r²SCAN+rVV10 run on SrLa4Bi5 (space group Immm) finished: Bi 6p-band center vs. E_F (occupied states) = -1.17 eV
r²SCAN+rVV10 run on ZrTa2C3 (space group I4/mmm), uniaxial [100] strain of +2.4% finished: calculated energy band gap = 0.00 eV
DFT-LDA run on BaMnNiSb2 (space group F222) finished: mean density of states in a window of roughly ±0.4 eV centred on E_F = 0.686 states/eV per atom, spin polarization ratio near the Fermi energy = -6.57 %, maximum local spin moment = 3.150 μ_B
r²SCAN+U run on YVF6 (space group Fm-3m) finished: average net Bader charge per Y atom = 2.44 e, average net Bader charge per V atom = 2.18 e, average net Bader charge per F atom = -0.77 e
r2SCAN meta-GGA run on ScMgPt2 (space group P4/mmm) finished: volume-normalized absorption cross section of a small nanosphere in water (400–700 nm) = 21 μm²/μm³, volume-normalized absorption cross section of a small nanosphere in water (700–1350 nm) = 5.5 μm²/μm³
r²SCAN+rVV10 run on C7H4O2ClF (space group P-1) finished: average volume per atom = 10.5 A^3/atom [lab value: volume = 11.02 Å³/atom (100 K, diffraction)]
r²SCAN+SOC run on InAlP2 (space group I-42d), electrons finished: S at carrier concentration 1e+18 cm⁻³ and T = 600 K = -540 μV/K, S at carrier concentration 1e+19 cm⁻³ and T = 600 K = -348 μV/K, S at carrier concentration 1e+20 cm⁻³ and T = 600 K = -189 μV/K, S at carrier concentration 1e+21 cm⁻³ and T = 600 K = -84 μV/K
r2SCAN meta-GGA run on SrScO(BO3) (space group Pnma), at 300 K finished: cubic anharmonic force as a percentage of the harmonic force at classical thermal displacements = 14, four-phonon percentage of the total scattering rate of heat-carrying phonons = 8, percentage contribution of tunneling to thermal conductivity = 7
r²SCAN+rVV10 shifted to the HSE06 gap run on K2Ce2S5 (space group Cmce) finished: calculated absorption onset relative to the band gap = 0.00 eV, photon energy hν at the 10 per micron onset of direct absorption = 1.61 eV, direct absorption coefficient at 589 nm = 32 per μm, ideal solar conversion efficiency of a 0.5 micron thick PV cell without phonon-assisted absorption = 32.5 %
HSEsol run on Y2S2Se (space group Immm), using the Sc2S2Se cell parameters finished: calculated energy band gap = 1.84 eV
r²SCAN+rVV10 run on C8H13NO3S (space group P21) finished: electron effective mass = 3.50 m_e
r2SCAN meta-GGA run on CaZrAs2 (space group R3m) finished: spectral position of the reflectivity minimum = 540 nm, reflectivity at the dip wavelength = 28 %
r2SCAN meta-GGA run on UCu4Ag (space group F-43m) finished: first-neighbor distance r(Cu–Cu) = 2.50 angstrom, Cu–Ag nearest-neighbor distance = 2.96 angstrom, U–Cu nearest-neighbor distance = 2.96 angstrom
r2SCAN meta-GGA run on Nb6InSb (space group Pm-3) finished: density of states at the Fermi energy = 1.23 per eV per atom
GGA-PBEsol run on In8P3Sb5 (space group P3m1) finished: ΔE_f = -0.06 eV per atom
r2SCAN meta-GGA run on CaPt2AuO6 (space group Cmmm) finished: EFG V_zz (Ca) = -4.40 ×10²¹ V/m², EFG asymmetry parameter η at the Ca site = 0.70, abs(C_Q) for Ca = 4.34 MHz, highest-frequency Ca NQR line = 0.883 MHz